Calculated properties

Ge₇Se (C2/m, No. 12) was studied in HSE06, where its calculated band gap equals 0.70 eV.
Sr₄MgFe₂O₆S₂ (P4̄m2, No. 115) was studied in HSE06, where its calculated band gap equals 3.67 eV.
C₆H₁₄N₄O₆ (P2₁/c, No. 14) was studied in r2SCAN+rVV10, where its calculated band gap equals 3.55 eV.
K₃Ga₃SeS₂Te₃ (P1, No. 1) was studied in HSE06+D3(BJ) (remark: doubtful), where its calculated band gap equals 0.71 eV.
Within HSE06, CsNdCdTe₃ (cesium neodymium cadmium telluride) (Cmcm, No. 63) (remark: 4f levels left out) is found to have a calculated band gap of 2.14 eV.
C12H8N2O9P2VZn2 (P-1) was studied in HSE06, where its calculated band gap equals 3.28 eV.
CeCl₆F₂ (P1̄, No. 2) was studied in HSE06, where its calculated band gap equals 1.68 eV.
the Fe-Ni compound Fe₅Ni₃ (R32, No. 155) was studied in PBEsol+DMFT, where its calculated band gap equals 0.00 eV.
Within GW (G0W0@r2SCAN), Nd₂TeS₂ (P3̄m1, No. 164) (start: r²SCAN) (remark: 4f levels left out) is found to have a calculated band gap of 2.91 eV.
LuScMn₂Ru₂Si₄ (C222, No. 21) was studied in r2SCAN, where its calculated band gap equals 0.00 eV.
Within HSE06, vacancy-ordered double perovskite Cs₂PtI₆ is found to have a calculated band gap of 1.15 eV. Measurements on it find an optical gap of 1.3 eV (powder, UV-vis-NIR with integrating sphere).
Within HSE06, LuNiO₃ perovskite (P2₁/c, No. 14) is found to have a calculated band gap of 1.25 eV.
Ba₂Ca₂Hg₂AsPBi₂ (Cm, No. 8) was studied in HSE06, where its calculated band gap equals 0.28 eV.
Within HSE06, a chemically disordered alloy of Cd₀.₇₅Mg₀.₂₅GeAs₂ (I4̄2d, No. 122) is found to have a calculated band gap of 0.78 eV.
the W-Pd-Ir compound W₆PdIr (Pm3̄, No. 200) was studied in optB88-vdW, where its calculated band gap equals 0.00 eV.
Within r2SCAN, Ca₂Zn₄Ga₃Ge (calcium zinc gallium germanide) (P4̄m2, No. 115) is found to have a calculated band gap of 0.00 eV.